Ti2TaNbC4 in P4/mmm was studied in MACE-MPA-0 (machine-learned potential) (remark: without LO-TO splitting), where its maximum zone-center phonon frequency (no LO-TO splitting) equals 667 cm-1.

Within DFT-r2SCAN, monoclinic NaHfZrN3 in #12 (remark: without LO-TO splitting) is found to have a maximum zone-center phonon frequency (no LO-TO splitting) of 653 cm-1.

hexagonal TiMoSiC in #186 was studied in MACE-MPA-0 (machine-learned potential) (remark: without LO-TO splitting), where its maximum zone-center phonon frequency (no LO-TO splitting) equals 546 cm-1.

alpha-Sn in #227 (under 4 GPa pressure) was studied in AM05 (remark: without LO-TO splitting), where its maximum zone-center phonon frequency (no LO-TO splitting) equals 203 cm-1. In the lab, Sn (alpha-Sn, diamond structure, Fd-3m) shows a highest zone-centre phonon of 197 cm⁻¹ (film, Raman spectroscopy).

Within DFT-PBEsol, cubic ZrN (-0.75% equibiaxial strain in (001)) (remark: without LO-TO splitting) is found to have a maximum zone-center phonon frequency (no LO-TO splitting) of 523 cm-1.

AlSb in F-43m (at 4 GPa) was studied in DFT-PBEsol (remark: without LO-TO splitting), where its maximum zone-center phonon frequency (no LO-TO splitting) equals 336 cm-1. In the lab, AlSb (F-43m) at ambient pressure shows a highest zone-centre phonon of 319 cm⁻¹ (infrared reststrahlen reflectivity).

Within DFT-PBE, hcp Y in #194 (remark: without LO-TO splitting) is found to have a maximum zone-center phonon frequency (no LO-TO splitting) of 152 cm-1.

Within PET-OMAD-S (machine-learned potential), Ga4NAs3 in P-43m (remark: without LO-TO splitting) is found to have a maximum zone-center phonon frequency (no LO-TO splitting) of 437 cm-1.

cubic Li2MgIn in #225 was studied in DFT-PBEsol (remark: without LO-TO splitting), where its maximum zone-center phonon frequency (no LO-TO splitting) equals 337 cm-1.

Within MACE-MPA-0 (machine-learned potential), trigonal YScAlN3 in #156 (under biaxial strain of +1.5% in the (0001) plane, other dimensions fixed) (remark: without LO-TO splitting) is found to have a maximum zone-center phonon frequency (no LO-TO splitting) of 628 cm-1.

rhombohedral InBSbAs in #160 was studied in PET-MAD-S 1.6 (machine-learned potential) (remark: without LO-TO splitting), where its maximum zone-center phonon frequency (no LO-TO splitting) equals 644 cm-1.

hexagonal YGa2 in #191 (+3.6% equibiaxial strain in (0001)) was studied in PET-OMAD-S (machine-learned potential) (remark: without LO-TO splitting), where its maximum zone-center phonon frequency (no LO-TO splitting) equals 240 cm-1.